Computed values

IrAu4Zn5 (P4mm, tetragonal) by r2SCAN meta-GGA -> V/N 15 Å3/atom
gamma-TiAl (P4/mmm), at 8 GPa by EAM (force field) -> V/N 16 Å3/atom
CsSr2ReO6 (P21/m, monoclinic) by r2SCAN meta-GGA -> V/N 16 Å3/atom
NiAs-type PtSb (P63/mmc) by DFT (PBEsol) -> V/N 21 Å3/atom [experiment: volume 20.20 Å³/atom (diffraction)]
Rb3Hg4F12 (Im-3m, cubic) by r2SCAN meta-GGA -> V/N 19 Å3/atom
YThBi4 (P4mm) by r2SCAN+rVV10 -> V/N 31 Å3/atom
zinc-blende InP (F-43m) by r2SCAN meta-GGA -> V/N 26 Å3/atom [experiment: volume 25.03 Å³/atom (diffraction)]
zinc-blende GaAs (F-43m), at 6 GPa by PBE+D3 -> V/N 22 Å3/atom [experiment: GaAs (F-43m) at ambient pressure: volume 22.59 Å³/atom (diffraction)]
Li3B5O9 (P212121, orthorhombic) by r2SCAN meta-GGA -> V/N 9 Å3/atom
MnV2O5 (Cmcm, orthorhombic) by r2SCAN+U -> V/N 13 Å3/atom
L21-TiNi2Al by DFT-LDA -> V/N 12 Å3/atom
RbAgSe (P-6m2) by r2SCAN+rVV10 -> V/N 29 Å3/atom
MnHgSSe (P3m1, trigonal) by DFT (PBEsol) -> V/N 25 Å3/atom
zinc-blende ZnSe (F-43m), -2% biaxial strain in the (001) plane by DFT (PBEsol) -> V/N 22 Å3/atom [experiment: unstrained ZnSe (F-43m): volume 22.55 Å³/atom (diffraction)]
Ca3GeAs (Pm-3m) by PW91 -> V/N 33 Å3/atom
CaIn2Te4 (I422) by r2SCAN+rVV10 -> V/N 34 Å3/atom